## TlTeS (space group P1)
HSE06 results
calculated band gap: 1.30 eV

## C20H28N6O6 (space group P-1, No. 2)
r²SCAN+rVV10 results
calculated band gap: 2.87 eV

## WTiZrSnS8 (space group P-1, No. 2)
HSEsol results
calculated band gap: 0.00 eV

## LaBi2O4Cl (space group P4/mmm, No. 123)
r2SCAN results
calculated band gap: 1.68 eV
measured: LaBi2O4Cl (P21/c): band gap 2.79 eV (powder, optical absorption edge)

## γ-Mg2GeO4
HSE06 results
calculated band gap: 5.25 eV
measured: Mg2GeO4 (spinel, Fd-3m): optical gap 5.1 eV (film, spectroscopic ellipsometry)

## C13H13ClN2O2 (space group P21)
HSE06 results
calculated band gap: 4.03 eV

## Ge3SSeTe (space group Imm2)
M06-SX results
calculated band gap: 0.40 eV

## Ti3Co2PtGe3 (space group R32)
HSEsol results
calculated band gap: 0.00 eV

## BN (space group P-3c1, No. 165)
r²SCAN+D4 results
calculated band gap: 4.78 eV
measured: BN (phase not stated): band gap 6.0 eV (indirect)

## CsK2Ag2H5 (space group C2/m, No. 12), in the unit cell of CsK2Na2H5
HSE06 results
calculated band gap: 2.71 eV

## Sr4Y2Fe6O15 (space group Fmm2, No. 42)
r²SCAN+U results
calculated band gap: 0.92 eV

## LaWO4 (space group Cmmm, No. 65), in the unit cell of ScWO4
PBEsol results
calculated band gap: 0.00 eV

## CdBe3Te4 (space group I-42m, No. 121)
HSE06 results
calculated band gap: 2.76 eV

## HgAlCl4 (space group P-1, No. 2)
r²SCAN+rVV10 results
calculated band gap: 3.14 eV

## AlInN2 (space group P-4m2, No. 115)
GW (G0W0 from r²SCAN) results
calculated band gap: 2.28 eV
measured: Al0.5In0.5N (alloy, wurtzite, P63mc): optical gap 2.56 eV (film, sputtered on sapphire, degenerate n-type 10^20-10^21 cm-3, Burstein-Moss shifted)

## Rh2CoAl3 (space group P4/mmm, No. 123)
HISS results
calculated band gap: 0.00 eV